compound; symmetry; lab value; method; result
BeCdSi2As4; I-4; -; HSE06; "electronic permittivity 10.1; refractive index 3.18; birefringence 0.043; reflectance below the gap 0.272; electronic polarisability 30.7 Å³ per formula unit"
RbGeB3O7; Pna21; -; r2SCAN; "electronic permittivity 2.47; ionic permittivity 3.01; refractive index 1.57; birefringence 0.037; reflectance below the gap 0.049; electronic polarisability 12.2 Å³ per formula unit"
NiPdV2O8; P-3m1; -; r2SCAN+U and HSE06; "electronic permittivity 5.59; ionic permittivity 5.39; refractive index 2.36; birefringence 0.253; reflectance below the gap 0.164; electronic polarisability 21.4 Å³ per formula unit"
monoclinic sodium hexafluoroaluminate; -; -; revPBE+D3; electronic permittivity 1.87
ferroelectric strontium bismuth tantalate; -; "electronic permittivity 5.3; SrBi2Ta2O9 (Cmc21): refractive index 2.25 (film, at 1064 nm)"; r2SCAN; "electronic permittivity 5.18; ionic permittivity 70.3; refractive index 2.28; birefringence 0.040; reflectance below the gap 0.152; electronic polarisability 27.0 Å³ per formula unit"
NaTmS2; No. 166; -; r2SCAN; "electronic permittivity 4.74; ionic permittivity 7.41; refractive index 2.18; birefringence 0.260; reflectance below the gap 0.137; electronic polarisability 11.6 Å³ per formula unit"
CaCl2·6H2O; P321; refractive index 1.55 (at 589 nm, in the basal plane, grain immersion in white light); r2SCAN and r2SCAN+rVV10; "electronic permittivity 2.44; ionic permittivity 4.32; refractive index 1.56; birefringence 0.051; reflectance below the gap 0.048; electronic polarisability 15.6 Å³ per formula unit"
Be5Te3Se2; I-4m2; -; HSE06; "electronic permittivity 6.31; refractive index 2.51; birefringence 0.005; reflectance below the gap 0.185; electronic polarisability 31.1 Å³ per formula unit"